We ran SevenNet-0 (machine-learned potential) on ZrTa3AlSn [Amm2] (2 + 2 superlattice) and found that its mean atomic volume is 19.5 Å³/atom.

When Y2ZrNbN4 [P2/m] is calculated with r²SCAN, the mean atomic volume is 12.7 Å³/atom.

When monoclinic CaMn3O6 [#14] is calculated with r2SCAN+U, the mean atomic volume is 10.9 Å³/atom. In the lab, it shows a volume of 10.85 Å³/atom (diffraction).

We ran r²SCAN on tetragonal C2MoPr2 [#136] and found that its mean atomic volume is 18.0 Å³/atom. As measured, it has a volume of 17.44 Å³/atom (diffraction).

We ran LDA on α-O5V2 (under biaxial strain of +3% in the (100) plane) (remark: doubtful: it relaxed to a cell whose proportions differ from the given one's by over 8%) and found that its mean atomic volume is 12.1 Å³/atom. Experimentally, unstrained O5V2 (Pmmn) has a volume of 12.65 Å³/atom (diffraction).

When rutile O2V (+1.5% [110] uniaxial strain) is calculated with r²SCAN, the mean atomic volume is 9.9 Å³/atom. As measured, unstrained O2V (P42/mnm) has a volume of 9.77 Å³/atom (diffraction).

When cubic FeGePt2 [#225] is calculated with r²SCAN, the mean atomic volume is 14.7 Å³/atom.

We ran r2SCAN+U on Ac2CuO4 [P4/nmm] and found that its mean atomic volume is 15.3 Å³/atom.